We ran r2SCAN on Pt$_{2}$InAl in P6$_{3}$/mmc, #194 (remark: metallic, and in good metals electrons carry most of the heat) and found that its B/G is 2.82, its longitudinal sound velocity v$_{L}$ is 4.29 km s⁻¹, its shear-wave speed c$_{s}$ is 2.10 km s⁻¹, its average speed of sound is 2.36 km s⁻¹, its Debye temperature θ$_{D}$ is 272 K and its amorphous limit of the lattice thermal conductivity is 0.71 W m⁻¹ K⁻¹.
When LiNbO3-type LiOsO3 in R3c is calculated with r2SCAN, the Néel temperature T$_{N}$ is 669 K, the magnetic transition temperature (MFA) is 883 K, the T$_{CW}$ is -817 K, the magnon bandwidth W is 263 meV and the maximum spin wave speed c$_{max}$ is 83 km s⁻¹.
When GaSnO$_{2}$F in P4mm, #99 is calculated with r²SCAN shifted to the HSE06 gap, the long-wavelength index of refraction is 2.01, the ion-clamped dielectric constant is 4.04, the 589 nm refractive index is 2.07, the long-wavelength birefringence is 0.080, the 589 nm birefringence is 0.088 and the Abbe value is 22.
We ran r²SCAN + SOC on CuGaO2 in Pna21 (remark: The undoped crystal's own electrons and holes change the coefficient by 10 μV/K or more up to 10²⁰ per cm³ at 600 K and up to 10²¹ at 900 K, and the second set's often at heavier doping and lower temperature too. Those values, of which some even have their sign reversed, hang on the gap, and on giving electrons and holes the same relaxation time. r2SCAN usually makes a gap too narrow. HSE06 gives these bands a gap of 1.53 eV; The holes are so heavy that they may hop rather than move in bands, which the calculation assumes) and found that its S$_{a}$ (undoped, 300 K) is -819 μV/K, its S$_{a}$ (undoped, 600 K) is -423 μV/K, its S$_{a}$ (undoped, 900 K) is -300 μV/K, its thermopower S (undoped, b direction, 300 K) is -820 μV/K, its thermopower S (undoped, b direction, 600 K) is -418 μV/K and its thermopower S (undoped, b direction, 900 K) is -289 μV/K.
When ScSiSe$_{3}$ in P$\bar{3}$1m, #162 is calculated with rVV10 (remark: doubtful), the electron effective mass is 0.94 mₑ.
When tetragonal TaRu(111) grown on hexagonal Sr(10$\bar{1}$1) is calculated with r²SCAN+rVV10, the ideal work of separation (W$_{sep}$) is 2.93 J/m², the closest atomic contact across the interface is 3.16 Å and the contact potential difference is 1.98 eV.
We ran r2SCAN on Y$_{2}$TiIr$_{3}$Ge$_{4}$ in P$\bar{4}$m2, #115 and found that its calculated electronic band gap E$_{g}$ with SOC included is 0.00 eV.
When La3Ir2B2N3 in I4/mmm is calculated with r2SCAN, the Δ$_{SC}$ is 0.12 meV, the superconducting gap spread is 120 %, the London penetration depth λ$_{L}$ is 73 nm, the SC coherence length (ξ) is 580 nm, the phonon-enhanced Sommerfeld coefficient is 8.3 mJ/(K² mol of formula units) and the total density of states at E$_{F}$ (spin up + spin down) is 0.24 per eV per atom.
When RbAsP$_{2}$O$_{8}$ in P$\bar{3}$, #147 is calculated with r2SCAN, the P 3p orbital occupancy per atom is 1.1, the occupied P 3p band center relative to the valence band maximum is -5.27 eV, the O 2p orbital occupancy per atom is 5.0 and the occupied O 2p band center relative to the valence band maximum is -2.83 eV.
When Pb2FeAsO6 in Fm-3m is calculated with PBEsol (remark: not the ground state), the maximum spin magnetic moment on a single atom is 3.906 μ_B.
We ran HSE06+D3 on zinc-blende GeSi in F$\bar{4}$3m, #216 and found that its ion-clamped dielectric constant is 12.07, its frequency of the lowest Γ-point optical mode is 436 cm-1 and its highest zone-centre vibrational frequency including the LO shift is 436 cm-1.
We ran r2SCAN on MgRuO$_{4}$ in Pnc2, #30 and found that its Mg phonon band center is 308 cm-1, its Ru phonon band center is 247 cm-1 and its O phonon band center is 434 cm-1.
When Ag$_{4}$(SO$_{4}$)Te in P2$_{1}$3, #198 is calculated with r2SCAN, the energy above the convex hull is 0.0 meV/atom, the atomization energy per atom is 3.56 eV/atom, the D$_{calc}$ is 6.51 g/cm³ and the spin-orbit-corrected formation energy per atom is -0.750 eV/atom.
When Ni2Cu2Ga in C2/m is calculated with r2SCAN, the Cu–Cu nearest-neighbor distance is 2.44 Å and the closest Ni–Ga contact distance is 2.48 Å.
We ran r²SCAN+rVV10 on CH$_{7}$N$_{5}$O$_{3}$ in P$\bar{1}$, #2 and found that its atomic volume is 8.4 Å³ per atom. In the lab, it shows a volume of 9.08 Å³/atom (296 K, diffraction).
We ran r²SCAN+rVV10 on Bi$_{4}$As$_{3}$Se in Pm, #6 and found that its closest Bi–As contact distance is 2.81 Å and its closest Bi–Se contact distance is 2.92 Å.
When Cu$_{6}$CoGeS$_{8}$ in F$\bar{4}$3m, #216 is calculated with r2SCAN, the average QTAIM atomic volume of Cu is 13.0 Å3, the average QTAIM atomic volume of Co is 11.8 Å3, the average QTAIM atomic volume of Ge is 13.0 Å3 and the average QTAIM atomic volume of S is 22.3 Å3.
When LuTi2Ga4 in I4/mmm (+1.2% uniaxial strain along [001]) is calculated with PET-OMAD-S (machine-learned potential), the lowest q = 0 optical phonon frequency ν$_{opt}$ (minus sign if imaginary) is 57.96 cm-1.
When In$_{12}$Ga$_{6}$Ge in R$\bar{3}$, #148 is calculated with r2SCAN, the g(E$_{F}$) is 0.40 per eV per atom.
When Sc2TiAl in P4/mmm is calculated with r2SCAN, the hyperbolic window width is 0.00 eV and the average interband ε₂ between 800 and 2500 nm is 33.
When non-crystalline tantalum-copper-titanium (79 at.% Ta, 15 at.% Cu and 6 at.% Ti) is calculated with r2SCAN (remark: a learned potential made the glass; some cells are partly ordered; this method failed its lab check), the total thermal conductivity at 100 K is 2.11 W m⁻¹ K⁻¹, the total thermal conductivity at 150 K is 2.99 W m⁻¹ K⁻¹, the total thermal conductivity at 200 K is 3.83 W m⁻¹ K⁻¹, the total thermal conductivity at 250 K is 4.67 W m⁻¹ K⁻¹, the total thermal conductivity at 400 K is 7.16 W m⁻¹ K⁻¹ and the total thermal conductivity at 500 K is 8.84 W m⁻¹ K⁻¹.
We ran r2SCAN on Rb$_{2}$SrF$_{4}$ in Pbca, #61 and found that its electric field gradient V$_{zz}$ at Rb is 2.72 ×10²¹ V/m², its rubidium electric field gradient (EFG) asymmetry parameter is 0.51, its magnitude of the Rb quadrupole coupling constant is 8.79 MHz, its max. NQR freq. (Rb) is 4.59 MHz, its electric field gradient V$_{zz}$ at Sr is -2.15 ×10²¹ V/m² and its strontium electric field gradient (EFG) asymmetry parameter is 0.72.
When Cs2La2HfS6 in C2/m is calculated with r²SCAN+rVV10 shifted to the HSE06 gap, the energy at which direct absorption first reaches 1 per micrometre is 3.52 eV, the calculated offset of the absorption onset above the band gap is 0.31 eV, the energy at which direct absorption first reaches 10 per micrometre is 3.71 eV, the direct absorption coefficient at 589 nm is 0.00 per μm and the η$_{max}$ of an ideal 0.5 μm thick solar cell (direct transitions only) is 1.2 %.
When sodium lutetium fluoride (NaLuF$_{4}$) in P2$_{1}$/m, #11 is calculated with r2SCAN, the atomic volume is 13.5 Å³ per atom.